Simulation summary

intermetallic Hf3IrPdIn3 in P-6, +2% biaxial strain in the (11-20) plane, other dimensions held; DFT (r2SCAN); DOS near EF (about ±0.2 eV) 0.368 states/eV per atom; mean biaxial stress (tension positive) 5.074 GPa
crystalline Ru3Ta on amorphous Al2O3 with 2 O/nm² between them; r2SCAN with HSE06 band edges (remark: a learned potential made the glass; doubtful); hole barrier height 3.928 eV
Ca2Al2Sn2O9 (calcium aluminum tin oxide) in Pbcn; hybrid DFT (HSE06); net magnetization 0.00 μB/atom
B2NP in P-4m2; DFT-PBEsol; lowest optical phonon frequency at Γ (imaginary shown as negative) 256.1 cm-1
Na3InO3 (sodium indium oxide) in P2_1/c; r2SCAN, at 300 K with vibrations; r2SCAN volume at 300 K including vibrational effects 15.29 Å³/atom
Lu2ZnSe4 (lutetium zinc selenide) in Fd-3m; DFT (r2SCAN); net magnetization 0.00 μB/atom
diamond cubic silicon in Fd-3m, Bi–Zn complex (Bi_Si–Zn_Si); hybrid DFT (HSE06); total magnetic moment in charge state 0 1 Bohr magnetons; total magnetic moment in charge state -1 0 Bohr magnetons
RbSc2Ti3N6 (rubidium scandium titanium nitride) in P6_3/mmc; DFT (r2SCAN); bulk modulus 188 GPa
TbAsS in Pnma; DFT (r2SCAN); color coordinate L* 73; CIE a* 1; colour coordinate b* 10; chroma in the CIE L*a*b* colour space 10
intermetallic YScAl2 in P4/mmm; DFT (r2SCAN); mean Y Bader volume 17.6 Å^3; mean Sc Bader volume 12.8 Å^3; mean Al Bader volume 27.3 Å^3
MgCd3Te2Se2 in Cmm2; MACE-MPA-0+D3(BJ) (machine-learned potential); atomic volume 31.2 Å³/atom
Rb2Sn3Br8 in C2/m; r2SCAN+rVV10 shifted to the HSE06 gap; direct absorption onset at α = 1 μm⁻¹ 3.51 eV; theoretical absorption onset energy minus bandgap 0.24 eV; direct absorption onset at α = 10 μm⁻¹ 3.89 eV; α_direct at λ = 589 nm 0.00 per μm; theoretical maximum power conversion efficiency of a 0.5 μm thick solar cell from direct absorption 1.3 %
KCaSbCl6 in P312; r2SCAN+rVV10 shifted to the HSE06 gap; n(0) 1.83; optical dielectric constant 3.37; index of refraction at 589 nm 1.90; long-wavelength birefringence 0.030; birefringence value (Δn) at λ = 589 nm 0.034; Abbe coefficient 18
CuZnGaSe3 in Cm, (010) surface, ending in CuZnGaSe3 over CuZnGaSe3, from the bulk band edges; DFT (r2SCAN); surface ionization potential 4.88 eV
L10 CoPd; DFT (r2SCAN); atomic volume 13.1 Å³/atom
intermetallic Ca2Ag2Hg in C2/m; DFT-PBEsol; weighted surface energy of the Wulff shape 0.76 J/m²; dominant facet family's share of the equilibrium crystal shape (ECS) area 22 %; flatness of the crystal's equilibrium form 1.08; elongation of the crystal's equilibrium form 1.03; equilibrium crystal shape (ECS) sphericity Ψ 0.95; energy of formation for a particle 5 nanometres in size -0.260 eV atom⁻¹
Na2LiAg3C6 (sodium lithium silver carbide) in R32; DFT (r2SCAN); E_f 0.32 eV atom⁻¹
Ag6SbAsS6 in R3; HSE06 + SOC; undoped conductivity σ divided by scattering time τ at 900 K 9.6e-05 ×10¹⁸ per Ω m s
LiNdTi2O6 (lithium neodymium titanium oxide) in Pmc2_1, at 300 K; DFT (r2SCAN); cubic-to-harmonic force ratio in percent at classical thermal displacements 14; percent of heat-carrying phonon scattering due to four-phonon processes 4; tunnelling contribution as a percentage of thermal conductivity 15
ZrPtGe (zirconium platinum germanide) in P2_1/m; PET-OMat-S (machine-learned potential); lowest optical phonon frequency at Γ (imaginary shown as negative) 64.38 cm-1
Th6PdSb2 (thorium palladium antimonide) in P-62m; r2SCAN+rVV10; 400–700 nm absorption cross section per volume of a sphere in water in the small-particle limit 18 μm²/μm³; 700–1350 nm absorption cross section per volume of a sphere in water in the small-particle limit 3.1 μm²/μm³
intermetallic FeNi3 in P6_3/mmc; DFT (r2SCAN); atomic volume 10.8 Å³/atom; vs experiment: FeNi3 (Pm-3m): volume = 11.14 Å³/atom (diffraction)
ZnHfF6 in Fm-3m, electrons; r2SCAN + SOC; thermoelectric power at 900 K and a carrier density of 1e+18 cm⁻³ -570 μV K⁻¹; thermoelectric power at 900 K and a carrier density of 1e+19 cm⁻³ -373 μV K⁻¹; thermoelectric power at 900 K and a carrier density of 1e+20 cm⁻³ -187 μV K⁻¹; thermoelectric power at 900 K and a carrier density of 1e+21 cm⁻³ -52 μV K⁻¹
InHf2(PO4)3 in R-3c; DFT (r2SCAN); mh (∥ ab) 18 mₑ; mh* (∥ c) 6.3 mₑ